Simulation summary

When Cu3Ti2 (I4/mmm) is measured, the volume is 13.77 Å³/atom (diffraction). Cu3Ti2 (space group I4/mmm, tetragonal) was studied in r2SCAN, where its mean atomic volume equals 13.6 Å³ per atom.
Within SevenNet-l3i5 (machine-learned potential), Zn2LaSrSi2 (space group P-3m1, trigonal) (+2.25% biaxial strain in the (0001) plane) is found to have a mean atomic volume of 23.9 Å³ per atom.
Au3Ir10Ni5 (space group P-3m1, trigonal) was studied in r2SCAN, where its mean atomic volume equals 13.9 Å³ per atom.
AuW (space group Pm-3m, cubic) was studied in EAM (force field), where its mean atomic volume equals 17.0 Å³ per atom.
Within HSE06+D3(BJ), Sn3TiSe8 (space group P2/m, monoclinic) is found to have a mean atomic volume of 23.7 Å³ per atom.
Measurements on NbBaO3 (Pm-3m) at ambient pressure find a volume of 13.18 Å³/atom (diffraction). cubic perovskite NbBaO3 (at 12 GPa) was studied in vdW-DF-cx, where its mean atomic volume equals 12.9 Å³ per atom.
C15H11CuN11 (space group P-1, triclinic) was studied in r2SCAN+rVV10, where its mean atomic volume equals 10.3 Å³ per atom.
Within LDA, ordered Sn0.5Si0.5O2 (space group Cc, monoclinic) (remark: doubtful: it relaxed to a cell whose proportions differ from the given one's by over 8%) is found to have a mean atomic volume of 14.8 Å³ per atom.
When Al3Ta (I4/mmm) is measured, the volume is 15.75 Å³/atom (293 K, diffraction). D022 Al3Ta was studied in r2SCAN-L, where its mean atomic volume equals 15.6 Å³ per atom.
ordered Ga0.5Al0.5AsSb2 (space group Cm, monoclinic) was studied in r2SCAN, where its mean atomic volume equals 25.6 Å³ per atom.
HgCdSSe (space group R3m) was studied in MACE-MPA-0 (machine-learned potential), where its mean atomic volume equals 28.7 Å³ per atom.
Within r2SCAN+rVV10, BaLaAuSe3 (space group Cmcm) is found to have a mean atomic volume of 28.2 Å³ per atom.
Within Stillinger-Weber (force field), Zn3Cd3S5Se (space group P3m1, trigonal) is found to have a mean atomic volume of 22.7 Å³ per atom.
Within r2SCAN+rVV10, NaTmMgCl6 (space group P-31c) is found to have a mean atomic volume of 24.6 Å³ per atom.
TiZr3N5 (space group P63/mmc, hexagonal) was studied in r2SCAN, where its mean atomic volume equals 12.2 Å³ per atom.
Al47MnSc16 (space group I4/mmm, tetragonal) was studied in r2SCAN, where its mean atomic volume equals 17.1 Å³ per atom.
Within PET-OMat-S+D3(BJ) (machine-learned potential), YbCsI3 (space group Pnma, orthorhombic) is found to have a mean atomic volume of 41.7 Å³ per atom.
Within r2SCAN, In2GeF6 (space group Fm-3m) is found to have a mean atomic volume of 17.2 Å³ per atom.
Zn5Pd6As (space group Immm, orthorhombic) was studied in r2SCAN, where its mean atomic volume equals 14.3 Å³ per atom.
WCoMg2O6 (space group R3, rhombohedral) was studied in r2SCAN+U, where its mean atomic volume equals 10.6 Å³ per atom.
TaTiMg (space group P4/nmm, tetragonal) was studied in r2SCAN, where its mean atomic volume equals 19.2 Å³ per atom.
TiTlBr6 (space group R-3) was studied in r2SCAN, where its mean atomic volume equals 30.6 Å³ per atom.
HgNa2Se2 (space group I4/mmm, tetragonal) was studied in HSE06, where its mean atomic volume equals 30.0 Å³ per atom.
Within r2SCAN, Al7Co8 (space group I4/mmm, tetragonal) is found to have a mean atomic volume of 11.4 Å³ per atom.